Computed values

We ran r2SCAN on orthorhombic Y₃Mg₂Pt₃In (No. 38) and found that its theoretical band-gap energy is 0.00 eV.

We ran HSE06 on tetragonal ordered Rb₀.₅Na₀.₅AlTe₂ (No. 125) and found that its theoretical band-gap energy is 2.13 eV.

We ran HISS on monoclinic Hg₂InSe(110) (No. 12) (7.8 Å film) and found that its theoretical band-gap energy is 1.21 eV.

We ran HSE06 on orthorhombic BaCu₂Se₂ and found that its theoretical band-gap energy is 1.73 eV. Measurements on it find a band gap of 1.8 eV (powder, 295 K, diffuse reflectance).

When orthorhombic ordered Sr₀.₅Ca₀.₅TiO₃ (No. 63) is calculated with HSE06, the theoretical band-gap energy is 3.59 eV.

When rhombohedral RbPd₂S₃ (No. 166) is calculated with HSE06, the theoretical band-gap energy is 1.85 eV.

When monoclinic Rb₃CeSc₂Se₆ (No. 12) is calculated with HSE06, the theoretical band-gap energy is 2.53 eV.

We ran HSE06 on monoclinic Cs₅TlF₆ (No. 12) and found that its theoretical band-gap energy is 6.23 eV.

We ran r2SCAN on Mg2LaCu (F-43m) and found that its theoretical band-gap energy is 0.00 eV.

We ran HSE06 on Ca2MgAsP (Cmc21) and found that its theoretical band-gap energy is 2.04 eV.

We ran MS1 on MgCdSn2O6 (R3) and found that its theoretical band-gap energy is 2.17 eV.

When rhombohedral LiVO₃ (No. 161) is calculated with HSE06, the theoretical band-gap energy is 3.78 eV. In the lab, LiVO3 (C2/c) shows a band gap of 3.1 eV (powder, 295 K, diffuse reflectance).

We ran GW (G0W0@r2SCAN) on Al2SnTe (I-42d) and found that its theoretical band-gap energy is 1.82 eV.

We ran HSE06 on rhombohedral CaBi₂ScO₆ (No. 146) and found that its theoretical band-gap energy is 0.74 eV.

When orthorhombic V₂Fe₃Ni₃ (No. 47) is calculated with r2SCAN, the theoretical band-gap energy is 0.00 eV.

We ran HSE06 on tetragonal Co₂Be (No. 139) and found that its theoretical band-gap energy is 0.00 eV.